First-principles data

Within GGA-PBEsol, the (100) surface of HfCoNiSi2 in I-4m2 (5.6 Å film) is found to have a net magnetic moment μ of 0.0 μB/atom.

Within r2SCAN+rVV10, tetragonal HgBeGeSe4 in I-4 is found to have a mass density of 5.97 g/cm³, an E_compound − E_competing phases of 21 meV/atom and a cohesive energy of 3.24 eV atom⁻¹.

Within PET-OMAD-S (machine-learned potential), trigonal Rb2PdC2 in P-3m1 (remark: without LO-TO splitting) is found to have a highest phonon wavenumber at q = 0 (without LO–TO splitting) of 1812 1/cm. When it is measured, the highest zone-centre phonon is 1842 cm⁻¹ (powder, Raman).

Within G0W0@r2SCAN (with r2SCAN's spin-orbit coupling added), alpha-lead(II) fluoride is found to have a smallest direct bandgap in single-shot GW (G₀W₀) with spin–orbit effects of 6.63 eV and a smallest vertical gap minus band gap by single-shot GW including spin-orbit effects of 0.31 eV.